Calculated properties

## orthorhombic CuLa3O2Se3 in Pnma
r2SCAN results
E_hull: 0.0 meV/atom
E_coh: 5.81 eV atom⁻¹
density ρ: 6.58 g/cm³

## BiSb3Te6 in R-3m
r2SCAN+rVV10 results
E(VB) − E(VB−1): 0.96 eV

## orthorhombic Zn4CdS5 (010) in Imm2, 9.6 Å film
SOGGA results
surface EA: 3.85 eV

## ScAu2In in Fm-3m
r2SCAN results
plasma frequency ω_p: 6.1 eV
Fermi velocity v_F (rms): 0.80 ×10⁶ m/s
Fermi-level density of states g(E_F) summed over spin: 0.43 per eV per atom
electron-phonon coupling parameter λ_ep: 0.67
transport electron-phonon coupling constant: 0.73
phonon energy at which the cumulative transport electron-phonon coupling reaches half its total: 5.3 meV

## orthorhombic titanium sesquioxide in Immm
r2SCAN+U results
volume per atom: 11.3 Å3/atom
measured: Ti2O3 (R-3c): volume = 10.53 Å³/atom (diffraction)

## trigonal CdMgSe2 in P3m1, Se-on-Cd antisite (SeCd)
r2SCAN+rVV10 with HSE06 band edges results
remark: further charges may be stable
(1+/2+) thermodynamic transition level above the valence band edge: 0.29 eV
(1+/2+) thermodynamic transition level below the conduction band edge: 2.07 eV
(0/1+) thermodynamic transition level above the valence band edge: 0.71 eV
donor ionization energy (0/1+): 1.65 eV
(2-/0) thermodynamic transition level above the valence band edge: 1.82 eV
(2-/0) thermodynamic transition level below the conduction band edge: 0.54 eV

## hexagonal Cu6Ge2S in P-62m
PBEsol results
min. optical phonon freq. at Γ (imag. as negative): 64.09 1/cm

## orthorhombic diruthenium phosphide in Pnma
r2SCAN results
resistivity × MFP, worst axis: 23.3 ×10⁻¹⁶ Ω m²

## beta-silver bismuth selenide
M11 results
computed smallest direct gap: 5.494 eV
median energy of optical transitions: 7.109 eV

## monoclinic RuGdGe2 in P2_1/m
MACE-MPA-0 (machine-learned potential) results
min. optical phonon freq. at Γ (imag. as negative): 53.94 1/cm

## orthorhombic gallium tantalate in Pnc2
r2SCAN results
zz component of the Ga electric-field-gradient tensor in its principal axis system: 1.93 ×10²¹ V/m²
EFG asymmetry parameter η at the Ga site: 0.39
Ga quadrupolar coupling constant C_Q (absolute value): 8.00 MHz
highest-frequency Ga NQR line: 4.10 MHz
zz component of the Ta electric-field-gradient tensor in its principal axis system: 27.6 ×10²¹ V/m²
EFG asymmetry parameter η at the Ta site: 0.42

## monoclinic Al2K3As3 in P2_1/m, substitutional Mn on the Al site (MnAl), in the growth that favours it most
r2SCAN+rVV10 with HSE06 band edges results
formation energy E_f of the defect with charge -2 for a Fermi level at the top of the valence band: 3.59 eV